Values from experiment

Task: give the experimental result for Na2ZrSi2O7 (P-1, 24 atoms per cell, diffraction).
Answer: cell volume V 302.8 Å³, or 12.61 Å³ per atom